Ba3(BO3)As (space group P63/mmc) | GW (G0W0@r2SCAN) | computed direct band gap: 3.03 eV | quasiparticle residue at the top of the valence band: 0.77 | spectral weight of the quasiparticle peak at the CBM: 0.81 | computed band gap with SOC: 2.96 eV | computed smallest same-k valence-to-conduction gap with SOC: 3.02 eV
Sr4V4O11 (space group C2/m) | r2SCAN | shear modulus μ: 54 GPa | modulus of elasticity: 142 GPa
a-Se₀.₆As₀.₄, electrons trapped by the film itself | HSE06 (remark: this method missed its lab check; a learned potential made the glass; only 2 of 6 sites gave a value) | site-to-site standard deviation of the vertical transition level (-2 → -1) relative to the valence band maximum: 0.02 eV
Sc8CP3S3 (space group R-3m) | r2SCAN | enthalpy of formation: -1.67 eV/atom
chalcopyrite SnMgSb₂ | r2SCAN+rVV10 | average vibrational frequency of the magnesium atoms: 226 1/cm | average vibrational frequency of the tin atoms: 125 1/cm | average vibrational frequency of the antimony atoms: 110 1/cm
Y8BTe4Se3 (space group R-3m) | r2SCAN+rVV10 | electric field gradient V_zz at B: -0.02 ×10²¹ V/m² | electric field gradient V_zz at Se: -1.95 ×10²¹ V/m² | (V_xx − V_yy)/V_zz at the Se site: 0.21
MgGaAlTeSe3 (space group P1), holes | r2SCAN+SOC | thermopower S with 1e+18 carriers/cm³ at 600 K: 721 μV/K | thermopower S with 1e+19 carriers/cm³ at 600 K: 523 μV/K | thermopower S with 1e+20 carriers/cm³ at 600 K: 328 μV/K | thermopower S with 1e+21 carriers/cm³ at 600 K: 145 μV/K
orthorhombic Rb₂O₂ (space group Immm), conduction-band electrons | r2SCAN+SOC | thermopower S with 1e+18 carriers/cm³ at room temperature: -508 μV/K | thermopower S with 1e+19 carriers/cm³ at room temperature: -312 μV/K | thermopower S with 1e+20 carriers/cm³ at room temperature: -135 μV/K | thermopower S with 1e+21 carriers/cm³ at room temperature: -32 μV/K
tetragonal Al₆Cu₂RhPt₃ (space group I4mm), -1% biaxial strain in the (001) plane | PET-OMat-S (machine-learned potential) | softest optical mode frequency at q = 0 (negative if unstable): 48.59 1/cm
orthorhombic Zn₅Y₄Ge₆ (space group Cmc2₁) | r2SCAN | average atomic basin volume of yttrium from Bader analysis: 16.0 Å3 | average atomic basin volume of zinc from Bader analysis: 16.0 Å3 | average atomic basin volume of germanium from Bader analysis: 25.7 Å3
scheelite-type PbWO4 (space group I41/a), on the r2SCAN structure | CAM-B3LYP | computed band gap: 7.35 eV; vs observed: band gap 4.7 eV (thermoluminescence and photocurrent)
tetragonal Ga₄Ir₃RuLa₂ (space group P-4m2) | r2SCAN | worst-axis ρ_0λ: 30.0 ×10⁻¹⁶ Ω m²
cubic Cu₃Bi₄BaO₁₂ (space group Im-3) | r2SCAN+U | atomic volume: 13.5 Å^3/atom
triclinic C₁₄H₁₂O₈S₄ (space group P-1) | r2SCAN+rVV10 | incompressibility: 14 GPa
trigonal ZnMg₂P₂ (space group P3m1), vacant Zn site (Va_Zn), in the growth that favours it most | r2SCAN with HSE06 band edges (remark: further charges may be stable) | formation energy (charge +4, Fermi level at VBM): 1.98 eV | formation energy (charge +3, Fermi level at VBM): 2.20 eV | formation energy (charge +2, Fermi level at VBM): 2.04 eV | formation energy (charge +1, Fermi level at VBM): 2.96 eV | formation energy (charge -2, Fermi level at VBM): 2.31 eV
hexagonal WVSe₂S₂ (space group P-6m2), at 600 K | r2SCAN+rVV10 | median speed of the phonons responsible for heat conduction along the hardest heat-flow direction: 1.4 km/s | κ-weighted median phonon lifetime for transport along the least conductive direction: 31 ps
SrCaSe3S (space group Aem2) | mBEEF | enthalpy of formation: -1.46 eV/atom
Be2Br3Cl (space group Cm) | r2SCAN+rVV10 | electron DOS effective mass: 0.57 mₑ | N_c at room temperature: 1.1e+19 cm^-3 | spacing of the two lowest CBs: 0.11 eV | hole mass: 3.6 mₑ | m_dh*: 4.8 mₑ | valence band effective density of states N_v at room temperature: 2.6e+20 cm^-3
Sr5Se4S (space group I4/mmm) | HSE06 | ε_inf: 4.57 | refractive index: 2.14 | birefringence: 0.002 | sub-bandgap reflectance: 0.132 | electronic polarizability volume: 38.6 Å³ per formula unit
PtSnTe (space group Pca21), Te vacancy | HSE06 | (+2/+1) double donor level above the valence band: 0.14 eV | (+2/+1) double donor level below the conduction band: 0.03 eV | (+1/0) donor level above the valence band: 0.17 eV | (+1/0) donor level below the conduction band: 0.00 eV
orthorhombic PtCoFe (space group Imm2) | EAM (force field) | softest optical mode frequency at q = 0 (negative if unstable): 107.9 1/cm
orthorhombic SiTe₂ (space group Ibam) | r2SCAN+rVV10 shifted to the HSE06 gap | computed absorption onset relative to the band gap: 1.04 eV | direct absorption onset at α = 10 μm⁻¹: 2.39 eV | direct contribution to the absorption coefficient at 589 nm: 2.8 per μm | photovoltaic efficiency limit of a 0.5 μm film from direct optical transitions: 11.2 %
monoclinic ScLa₂Tl₃S₆ (space group C2/m) | r2SCAN+rVV10 | electric field gradient V_zz at La: 6.69 ×10²¹ V/m² | (V_xx − V_yy)/V_zz at the La site: 0.27 | magnitude of the La quadrupole coupling constant: 33.3 MHz | position of the highest-frequency peak in the lanthanum NQR spectrum: 7.09 MHz | electric field gradient V_zz at Sc: 0.88 ×10²¹ V/m² | (V_xx − V_yy)/V_zz at the Sc site: 0.09
orthorhombic ZrIr₂Si (space group Cmcm) | r2SCAN | single-crystal elastic constant C11: 315 GPa | single-crystal elastic constant C12: 198 GPa | single-crystal elastic constant C13: 216 GPa | single-crystal elastic constant C22: 383 GPa | single-crystal elastic constant C23: 121 GPa | single-crystal elastic constant C33: 462 GPa